Calculated properties

1. monoclinic zirconium(IV) oxide, +4.5% [010]/[100] shear strain: LDA calculated band gap 3.61 eV; vs lab value: unstrained ZrO2 (P21/c): band gap 5.5 eV
2. MoMg3N4 [Pmn21], N self-interstitial: r2SCAN with HSE06 band edges (remark: further charges may be stable) triple donor level (3+/2+) below Ec 4.00 eV, double donor level (2+/+) above Ev 0.64 eV, double donor level (2+/+) below Ec 3.61 eV, donor level (+/0) above Ev 1.45 eV, donor level (+/0) below Ec 2.80 eV
3. beta-cristobalite silicon(IV) oxide [I-42d], (110)-plane biaxial strain: +3%: r2SCAN lowest zone-centre optic mode frequency (negative when imaginary) 114.5 cm⁻¹
4. Zn2AuSc2 [Cm]: r2SCAN formation energy -0.54 eV per atom
5. MnZn4Te5 [I-4]: r2SCAN+rVV10 magnitude of the Mn spin magnetic moment with spin-orbit coupling 4.35 μB
6. CsO2 [C2/m]: HSE06 calculated minimum direct energy gap 2.49 eV
7. Cr23C6 [Fm-3m]: r2SCAN length of lattice vector a 10.48 Å; vs lab value: a = 10.66 Å (face-centred cubic)
8. Pd2Ag5F12 [P-1]: r2SCAN shifted to the HSE06 gap refractive index for 589 nm light polarised at an angle of 6° to the a-axis 2.24, refractive index at 16° from [001] at a wavelength of 589 nm 3.10, refractive index at 589 nm for light polarized at 38° to b 3.61
9. La3AlTiS7 [P63]: r2SCAN 5d-projected electron count per La site in the occupied bands 1.7, 4f-projected electron count per La site in the occupied bands 0.2, barycentre of the filled part of the La 4f band referenced to the valence band edge Ev -2.97 eV, 3p-projected electron count per Al site in the occupied bands 1.5, 3d-projected electron count per Ti site in the occupied bands 2.8, barycentre of the filled part of the Ti 3d band referenced to the valence band edge Ev -2.04 eV
10. Ga2RuCa6 [P-62m]: r2SCAN magnetic moment on the ruthenium atom 0.08 μB, magnetic moment on the gallium atom 0.08 μB
11. cubic scandium sesquioxide, substitutional F on the O site: r2SCAN with HSE06 band edges number of unpaired electrons (q = +1) 0.00, number of unpaired electrons (q = 0) 1, number of unpaired electrons (q = -1) 0.00
12. Y4CuS2 [Cmcm]: r2SCAN average atomic basin volume of yttrium from Bader analysis 18.9 Å^3, average atomic basin volume of copper from Bader analysis 36.0 Å^3, average atomic basin volume of sulfur from Bader analysis 27.0 Å^3